Calculated properties

1. Rb2U3TcO12 (R-3m): HSE06 calculated direct band gap 2.53 eV
2. Sc₂V₅Fe₄Ni₂Sb₇ (I4̄m2): PBEsol mass density 7.53 g/cc, formation energy with respect to competing phases 64 meV per atom, electronic DOS g(EF) 0.52 per eV per atom
3. glassy Al₀.₆₁Nb₀.₃₉O₁.₈₉: r²SCAN+rVV10 (remark: a learned potential made the glass) average Born dynamical charge of aluminum 3.10 e, average Born dynamical charge of niobium 5.40 e, average Born dynamical charge of oxygen -2.11 e
4. Sr2MgCu4Sn3 (P-4m2): r2SCAN interband part of Im ε(ω) at a photon energy of 3 eV 8.8, interband part of Im ε(ω) at a photon energy of 5 eV 5.3
5. La3MgZn (Cmcm): r2SCAN (remark: metallic, and in good metals electrons carry most of the heat) Pugh's ratio B/G 1.50, longitudinal sound velocity 3.41 km s⁻¹, transverse elastic wave velocity vt 2.03 km s⁻¹, vm 2.24 km s⁻¹, Debye temp. 213 K, κph,min 0.42 W/m·K
6. C10H6B2F4N4 (C2/m): r²SCAN+D3(BJ) (remark: doubtful) harmonic mean of the directional hole effective masses 2.271 m_e
7. KPtH₂Cl₈ (P1̄): r²SCAN+rVV10 atomic volume 23.2 Å³/atom
8. MnCo₂Zn₄ (R3̄m), at the lattice parameters of MnCo₂Al₄: PBEsol (remark: doubtful: the cells may differ in a second way, such as a distortion that only some of them made, so their differences needn't come from the stated change) lowest ω_opt(Γ) (< 0 if imaginary) 94.62 cm^-1
9. WTi₃Se₈ (P6̄m2): rev-vdW-DF2 average DOS within approximately ±0.4 eV of the Fermi level 0.423 states/eV per atom
10. B₇O₂N₅F₂ (P2₁): r²SCAN+rVV10 atomic volume 10.0 Å³/atom
11. Ca₂TaWO₆ (R3): r²SCAN+U shifted to the HSE06 gap calculated E_onset − Eg 0.25 eV, energy at which direct absorption first reaches 10 per micrometre 2.42 eV, direct absorption coefficient at 589 nm 0.42 per μm, maximum theoretical PV efficiency for a 0.5-micrometer-thick absorber (direct absorption only) 16.3 %
12. C₁₀H₉N₃ (P1̄), pressure: 1 GPa: HSE06+D3 lattice parameter a 7.474 Å, unit-cell edge length b 7.820 Å, c-axis lattice parameter 8.193 Å, mass density 1.392 g/cc, avg. NN distance rNN 1.149 Å, minimum first-shell coordination distance d_min of N 1.157 Å [expt.: C10H9N3 (P-1): a = 8.008, b = 8.161, c = 8.197 Å (single crystal, 200 K, single-crystal X-ray diffraction, on the paper's own axes)]
13. fcc Cu(111) with a monoclinic NbTe₂(201̄) overlayer, lattice match 4: r²SCAN+rVV10 ideal work of separation 1.27 J/m2, minimum distance across the interface d_min 2.49 Å, junction contact potential 0.0541 eV
14. Sc₂CrSbO₈ (Cmmm): r²SCAN+U c-axis hole mass mh,c 1.6 m_e, mh* (∥ b) 2.1 m_e, effective hole mass parallel to a 2.5 m_e
15. ScHf₃Ge₄ (Pm): r2SCAN bulk elastic modulus 125 GPa
16. Li2MgZnN2 (R3m): HSE06 calculated minimum direct energy gap 2.562 eV
17. Cs2CuNi3F12 (R-3m): r²SCAN+U atomic volume 14.6 Å³/atom
18. V₃Cr₂Ni (P4/mmm): r2SCAN interband part of Im ε(ω) at a photon energy of 3 eV 29, interband part of Im ε(ω) at a photon energy of 5 eV 9.6
19. CdCl2-type CoCl2 (R-3m): RPBE (remark: it relaxed far from the starting structure) ΔEf -0.58 eV per atom [expt.: formation enthalpy -313 kJ/mol, or -1.08 eV/atom (298 K, assessed thermochemical data)]
20. MgNiMn₃O₈ (R3̄m): r²SCAN+U root-mean-square displacement of Mg along one axis at 0 K 0.051 Å, root-mean-square displacement of Ni along one axis at 0 K 0.040 Å, root-mean-square displacement of Mn along one axis at 0 K 0.035 Å, root-mean-square displacement of O along one axis at 0 K 0.050 Å
21. Mg₂Ta₂Ir₃ (R3̄m): r2SCAN C_abs/V of a small sphere in water (400–700 nm) 10 μm²/μm³, C_abs/V of a small sphere in water (700–1350 nm) 5.5 μm²/μm³
22. K₂NaV₃F₁₂ (R3̄): r²SCAN+U magnetic moment at the V site 1.51 μB
23. CuInCl4 (P-42c): HSE06 calculated direct band gap 2.87 eV
24. Pd₄Ge (P1̄): r2SCAN atomic volume 14.9 Å³/atom
25. tetragonal LuVO₄(110) with an anti-Ruddlesden–Popper Ca₄Bi₂O(001) overlayer: r²SCAN+rVV10 ideal work of separation 0.69 J/m2, minimum distance across the interface d_min 2.29 Å, interfacial dipole -0.69 eV
26. Sr2Ni4AlGe3 (P-4m2): r2SCAN shortest Ni–Ge bond length 2.40 Å, shortest Ni–Al bond length 2.45 Å, shortest Sr–Ni bond length 3.19 Å
27. Mn₂Ni₄PtPd (Pmmm): HSE06 (remark: doubtful: it relaxed to a cell whose proportions differ from the given one's by over 8%) atomic volume 13.3 Å³/atom
28. Ba₂CoMnAl₂F₁₄ (C2/c): r²SCAN+U spin splitting between the valence band edges 0.94 eV, opposite-spin conduction band edge above the CBM 1.62 eV
29. matlockite-type NdOCl, selenium incorporated on the chlorine sublattice: r²SCAN with HSE06 band edges zero-phonon line for electron capture in charge state 0 4.06 eV, structural relaxation energy after a defect of charge 0 captures an electron 0.83 eV, average phonon energy ⟨ħω⟩ for electron trapping at a defect of charge 0 36 meV, lower-bound estimate of the Huang–Rhys parameter S for electron trapping in charge state 0 23.0, classical ΔEb for nonradiative electron capture at charge 0 3.13 eV, free-to-bound emission peak (radiative electron capture, initial q = 0) 3.23 eV
30. ScCrRh₆ (P4/mmm): r2SCAN TN 538 K, mean-field ordering temperature 659 K, magnon bandwidth W 255 meV, highest magnon speed 84 km s⁻¹
31. Cu₄AuZn (P2₁/m): r2SCAN density of states at the Fermi energy 0.27 per eV per atom
32. Cs₅GeO₃(NH)(NH₂) (P1): HSE06 calculated direct band gap 3.46 eV